Calculated properties

r²SCAN+rVV10 predicts that rhombohedral Gd₃Mg₈Bi₈ in R3̄m has a largest atomic moment of 7.13 μB, a magnetisation of 0.15 T and a size of the spin polarisation at Fermi level of 9 %.
DFT (r2SCAN) gives hexagonal GdGaAl in P6̄m2 a largest atomic moment of 7.20 μB, a magnetisation of 0.00 T, a size of the spin polarisation at Fermi level of 0.0 % and a lead of parallel spins over the best other order of -13 meV per magnetic atom.
r²SCAN+U+rVV10 predicts that CoRuI5 in C2/m (remark: the magnetic order is undecided) has a largest atomic moment of 2.60 μB, a magnetisation of 0.10 T, a size of the spin polarisation at Fermi level of 100 % and a lead of parallel spins over the best other order of 3 meV per magnetic atom.
r²SCAN+U predicts that ZnMn4O5 in P3m1 has a largest atomic moment of 4.03 μB, a magnetisation of 0.00 T, a size of the spin polarisation at Fermi level of 53 % and a lead of parallel spins over the best other order of -121 meV per magnetic atom.
DFT-PBE gives Li2VSb in I4/mmm a largest atomic moment of 2.93 μB, a magnetisation of 0.00 T, a size of the spin polarisation at Fermi level of 0.0 % and a lead of parallel spins over the best other order of -11 meV per magnetic atom.
In experiments on CaFeNiAs2 (alloy, I4/mmm), the saturation moment per atom is 0.04 μB (1.8 K, SQUID magnetization isotherm). DFT (r2SCAN) gives tetragonal CaFeNiAs₂ in I4̄m2 a largest atomic moment of 2.58 μB, a magnetisation of 0.00 T, a size of the spin polarisation at Fermi level of 0.0 % and a lead of parallel spins over the best other order of -147 meV per magnetic atom.
DFT (r2SCAN) predicts that tetragonal WMn₂Co₄Ge in P4/mmm has a largest atomic moment of 3.46 μB, a magnetisation of 1.42 T, a size of the spin polarisation at Fermi level of 92 % and a lead of parallel spins over the best other order of 152 meV per magnetic atom.
DFT (r2SCAN) predicts that GdV2Ru4Si2 in P4/nmm has a largest atomic moment of 7.06 μB, a magnetisation of 0.00 T, a size of the spin polarisation at Fermi level of 0.0 % and a lead of parallel spins over the best other order of -1 meV per magnetic atom.
DFT (r2SCAN) gives monoclinic ScVFeSi₂ in C2/m a largest atomic moment of 1.81 μB, a magnetisation of 0.00 T, a size of the spin polarisation at Fermi level of 0.0 % and a lead of parallel spins over the best other order of -76 meV per magnetic atom.
r²SCAN+U gives CoSi(BO3)2 in R-3 (remark: the magnetic order is undecided) a largest atomic moment of 2.66 μB, a magnetisation of 0.42 T and a lead of parallel spins over the best other order of 0.0 meV per magnetic atom.
DFT (r2SCAN) gives rhombohedral Co₆H in R3̄ a largest atomic moment of 1.79 μB, a magnetisation of 1.85 T and a size of the spin polarisation at Fermi level of 60 %.
Experimentally, La2CoPtO6 (P21/c) has an ordered moment of 2.8 μB (monoclinic double perovskite, for Co, 12 K, neutron powder diffraction). r²SCAN+U predicts that double perovskite La₂CoPtO₆ has a largest atomic moment of 2.56 μB, a magnetisation of 0.00 T and a lead of parallel spins over the best other order of -2.7 meV per magnetic atom.
DFT (r2SCAN) gives cubic Rb₂NaSnF₆ in Fm3̄m a largest atomic moment of 0.17 μB, a magnetisation of 0.00 T and a lead of parallel spins over the best other order of -25.5 meV per magnetic atom.
DFT (r2SCAN) gives monoclinic Li₄CuF₆ in C2/m (remark: the magnetic order is undecided) a largest atomic moment of 0.77 μB, a magnetisation of 0.11 T and a lead of parallel spins over the best other order of 0.0 meV per magnetic atom.
DFT (r2SCAN) predicts that orthorhombic Cs₂CoBr₄ in Pnma has a largest atomic moment of 2.49 μB, a magnetisation of 0.00 T and a lead of parallel spins over the best other order of -2 meV per magnetic atom.
r²SCAN+U predicts that monoclinic Li₃FeNbO₅ in C2/c (remark: the magnetic order is undecided) has a largest atomic moment of 3.47 μB, a magnetisation of 0.50 T and a lead of parallel spins over the best other order of 0.0 meV per magnetic atom.